{"formula": "Hg2GeSiAs4", "sg": "#121", "xc": "r²SCAN", "N(E) within ~0.2 eV of EF [states/eV per atom]": 0.154}
{"formula": "orthorhombic tungsten phosphide", "case": "+1% biaxial strain in the (010) plane", "xc": "GGA-PBEsol", "N(E) within ~0.2 eV of EF [states/eV per atom]": 0.439, "E_strain [meV atom⁻¹]": 4.538, "mean biaxial stress (tension positive) [GPa]": 4.815}
{"formula": "PdIn(100) surface", "sg": "#12", "case": "12.2 Å film", "xc": "GGA-PBEsol", "N(E) within ~0.2 eV of EF [states/eV per atom]": 0.476}
{"formula": "TiSnS2Te2", "sg": "#156", "case": "on the lattice of ZrSnS2Te2", "xc": "HSE06+D3(BJ)", "N(E) within ~0.2 eV of EF [states/eV per atom]": 0.082}
{"formula": "CuPd", "sg": "P3m1", "case": "on the lattice of RhPd", "xc": "WC", "N(E) within ~0.2 eV of EF [states/eV per atom]": 0.621, "mean magnitude of the group velocity on the Fermi surface [10⁵ m/s]": 5.248}
{"formula": "SrZrCo2", "sg": "#123", "case": "on the lattice of CaZrCo2", "xc": "PBEsol+SOC", "N(E) within ~0.2 eV of EF [states/eV per atom]": 0.755, "largest single-site spin moment (m_max) [μ_B]": 0.368, "magnitude of the largest atomic orbital magnetic moment [μ_B]": 0.024}
{"formula": "Ta3Mo2Rh", "sg": "#123", "xc": "HSEsol+SOC", "N(E) within ~0.2 eV of EF [states/eV per atom]": 0.442}
{"formula": "La2Pd2GeAs", "sg": "#187", "case": "at 4 GPa", "xc": "r2SCAN+D3(BJ)-ATM+SOC", "N(E) within ~0.2 eV of EF [states/eV per atom]": 0.559}
{"formula": "Ti5Ru4Al", "sg": "#123", "xc": "WC", "N(E) within ~0.2 eV of EF [states/eV per atom]": 0.525}
{"formula": "HfCu4Au", "sg": "F-43m", "xc": "OFR2", "N(E) within ~0.2 eV of EF [states/eV per atom]": 0.517}
{"formula": "MnPt2Ni5", "sg": "Cmmm", "case": "on the lattice of MnFe2Ni5", "xc": "GGA-PBEsol", "N(E) within ~0.2 eV of EF [states/eV per atom]": 1.505, "spin polarization ratio near the Fermi energy [%]": -15.03, "largest single-site spin moment (m_max) [μ_B]": 2.858}
{"formula": "B2 RuGa", "case": "-0.75% biaxial strain in the (001) plane", "xc": "optB88-vdW", "N(E) within ~0.2 eV of EF [states/eV per atom]": 0.946, "mean magnitude of the group velocity on the Fermi surface [10⁵ m/s]": 4.635, "E_strain [meV atom⁻¹]": 1.288, "mean biaxial stress (tension positive) [GPa]": -2.097}
{"formula": "Nb3WAl2B2", "sg": "#156", "xc": "GGA-PBEsol", "N(E) within ~0.2 eV of EF [states/eV per atom]": 0.372, "polycrystalline shear modulus in the Voigt-Reuss-Hill approximation [GPa]": 113.1, "Young's modulus (Voigt–Reuss–Hill average) [GPa]": 278.6, "C11 [GPa]": 305.5, "C12 [GPa]": 94.53, "C13 [GPa]": 119.5}
{"formula": "strontium digermanide", "sg": "#166", "xc": "optPBE-vdW", "N(E) within ~0.2 eV of EF [states/eV per atom]": 0.148}
{"formula": "divanadium carbide", "sg": "#164", "case": "on the lattice of Ta2C", "xc": "GGA-PBEsol", "N(E) within ~0.2 eV of EF [states/eV per atom]": 1.041, "mean magnitude of the group velocity on the Fermi surface [10⁵ m/s]": 1.540, "C11 [GPa]": 23.12, "C12 [GPa]": -200.6, "C13 [GPa]": -130.1, "C33 [GPa]": -0.48}
{"formula": "Rh2Pt7", "sg": "#162", "xc": "r²SCAN", "N(E) within ~0.2 eV of EF [states/eV per atom]": 1.766}
{"formula": "Ti4Al3", "sg": "#139", "case": "on the lattice of V4Al3", "xc": "vdW-DF-cx", "N(E) within ~0.2 eV of EF [states/eV per atom]": 1.302}
{"formula": "PdNi3Au3In3", "sg": "#156", "case": "-1.6% biaxial strain in the (0001) plane", "xc": "GGA-PBEsol", "N(E) within ~0.2 eV of EF [states/eV per atom]": 0.499, "E_strain [meV atom⁻¹]": 6.737, "mean biaxial stress (tension positive) [GPa]": -3.998}
{"formula": "La2PtAl(11-20) surface", "sg": "#160", "case": "6.8 Å film", "xc": "HSE12", "N(E) within ~0.2 eV of EF [states/eV per atom]": 0.614}
{"formula": "Mg3Sc3Pd2Au", "sg": "P-62m", "case": "(10-10) surface, 18.7 Å film", "xc": "r2SCAN+SOC", "N(E) within ~0.2 eV of EF [states/eV per atom]": 0.785}
{"formula": "Ge6SiC", "sg": "#156", "case": "-1.5% biaxial strain in the (0001) plane", "xc": "GFN1-xTB (tight binding)", "N(E) within ~0.2 eV of EF [states/eV per atom]": 0.129, "E_strain [meV atom⁻¹]": 5.134, "mean biaxial stress (tension positive) [GPa]": -2.587}
{"formula": "NbMnCoGa", "sg": "F-43m", "case": "(110) surface, 4.2 Å film", "xc": "GGA-PBEsol", "N(E) within ~0.2 eV of EF [states/eV per atom]": 1.090, "spin polarization ratio near the Fermi energy [%]": -45.94, "largest single-site spin moment (m_max) [μ_B]": 2.046}
{"formula": "B19 TiAu martensite", "case": "-1.5% uniaxial strain along [010]", "xc": "TASK", "N(E) within ~0.2 eV of EF [states/eV per atom]": 0.672, "mean magnitude of the group velocity on the Fermi surface [10⁵ m/s]": 4.390, "spin polarization ratio near the Fermi energy [%]": 2.70, "largest single-site spin moment (m_max) [μ_B]": 1.177, "experiment": "unstrained TiAu (orthorhombic Pmma): ordered moment 0.15 μB (for Ti, neutron diffraction)"}
{"formula": "HfPd2Cu", "sg": "#139", "xc": "rVV10", "N(E) within ~0.2 eV of EF [states/eV per atom]": 0.395, "mean magnitude of the group velocity on the Fermi surface [10⁵ m/s]": 5.277}